Crystal & Symmetry & System & measured & Theory & Computed energy gap [eV] \\
\hline
AuAgRbCl$_6$ & P1 & - & - & HSE06 & 1.6 \\
Nb$_3$TaAs$_2$N$_2$ & Cm & - & - & PBEsol & 0.0 \\
NiTaCs$_2$Se$_4$ & C2/c & - & - & r2SCAN+rVV10 & 0.7 \\
InSr$_5$S$_6$ & C2/m & - & - & HSE06 & 0.7 \\
sodium aluminium sulfate & C2/m & - & - & HSE06 & 7.9 \\
PtSe4 & P21/c & - & - & r2SCAN+rVV10 & 0.0 \\
Tl(NO3)2 & P1 & - & - & r2SCAN & 2.6 \\
wolframite-type magnesium tungsten oxide & - & +2% biaxial strain in the (001) plane, other dimensions held & unstrained MgWO4 (wolframite, P2/c): band gap = 4.06 eV (direct, optical absorption) & HSE06 & 4.9 \\
CoV$_3$Hf$_2$ & R$\bar{3}$m & at 15 GPa & - & r2SCAN & 0.0 \\
AlPt & P6$_3$/mmc & - & AlPt (cubic chiral B20 (FeSi type), P213): band gap = 0 eV (metallic, no gap) & LAK & 0.0 \\
LaPt3Au9 & C2/m & - & - & HSE06 & 0.0 \\
nickel monosilicide & C2/m & - & NiSi (Pnma): band gap = 0 eV (metallic, no gap) & HSE12s & 0.0 \\
(001)-oriented AgNi$_4$S$_8$ surface & F$\bar{4}$3m & 4.8 Å film & - & MS-B86bl & 0.0 \\
La5Mg & P-62m & - & - & r2SCAN & 0.0 \\
strontium dichloride & Pnnm & on the lattice of CaCl2 & unstrained SrCl2 (Fm-3m): band gap = 7.5 eV & LDA & 5.3 \\
PdSrSi & P$\bar{6}$m2 & - & - & r2SCAN & 0.0 \\